Simulation summary

r²SCAN run on HfGeAs (P4/nmm) finished: phonon-limited resistivity at 300 K along the best direction in r2SCAN = 14.47 μΩ cm, ratio of the highest to the lowest resistivity by direction in r2SCAN = 5.7, phonon-limited resistivity at 77 K by Ziman's formula in r2SCAN = 3.05 μΩ cm, rise of the phonon-limited resistivity with temperature at 300 K in r2SCAN = 0.362 % per K, Drude lifetime of the electrons at 300 K in r2SCAN = 8.8 fs, plasma energy in r2SCAN = 5.29 eV
GGA-PBEsol run on ZrVAs (I4/mmm) finished: volume = 16.2 Å³ per atom
r²SCAN run on ordered Mg0.25Zn0.75Rh (P4/mmm) finished: density = 9.64 g/cm³, energy above competing phases = -3 meV/atom, cohesive energy = 3.93 eV/atom, states at Fermi level = 0.49 per eV per atom
r²SCAN run on ZnCo8Lu3 (R-3m) finished: energy of formation = -0.16 eV per atom
r²SCAN run on antifluorite Mg2Si, neutral interstitial oxygen atom, supercell of 24 atoms, under silicon-rich conditions finished: defect formation energy = -3.30 eV
PET-OMat-S+D3(BJ) (machine-learned potential) run on AuAsP2Se7 (C2), two-dimensional structure, 1-layer slab finished: cleavage energy = 0.36 J/m²
r2SCAN, from the optical spectrum run on Cu7Al (Fm-3m) finished: plasma energy of the free electrons = 7.91 eV
LDA run on Ca2BaSb2 (P-3m1) finished: hole mass (harmonic mean over directions) = 0.497 m_e
r²SCAN run on WLu2O5 (C2/m) finished: bulk modulus = 186 GPa
PBE+D3(BJ) run on VScO2Se2 (P-6m2) finished: theoretical band gap = 0.00 eV
r2SCAN+U+rVV10 run on Cr5Li13O18 (Fdd2) (remark: the magnetic order is undecided) finished: lead of parallel spins over the best other order = -1 meV per magnetic atom
r²SCAN run on Al8CuPt3 (I4/mmm) finished: lowest plasma frequency of any direction = 6.92 eV, highest plasma frequency of any direction = 7.08 eV, root-mean-square Fermi velocity = 9.43 10⁵ m/s, resistivity times mean free path = 9.9 10⁻¹⁶ Ω m², resistivity times mean free path, along the best axis = 9.7 10⁻¹⁶ Ω m², resistivity times mean free path, along the worst axis = 10.3 10⁻¹⁶ Ω m²
r²SCAN run on MnLa3AsO3Te (P4/nmm) finished: theoretical least direct gap = 1.27 eV
GGA-PBE run on rock-salt CaS (Fm-3m) finished: hole mass (harmonic mean over directions) = 0.497 m_e
WC run on ilmenite CdTiO3 (R-3) finished: theoretical band gap = 2.99 eV [experiment: CdTiO3 (R-3): band gap 4.0 eV (film, 151.04 nm, UV-Vis transmission)]
r2SCAN+rVV10 run on CsGeIBr2 (P2_12_12_1) finished: density = 4.53 g/cm³, energy above competing phases = 13 meV/atom, cohesive energy = 2.97 eV/atom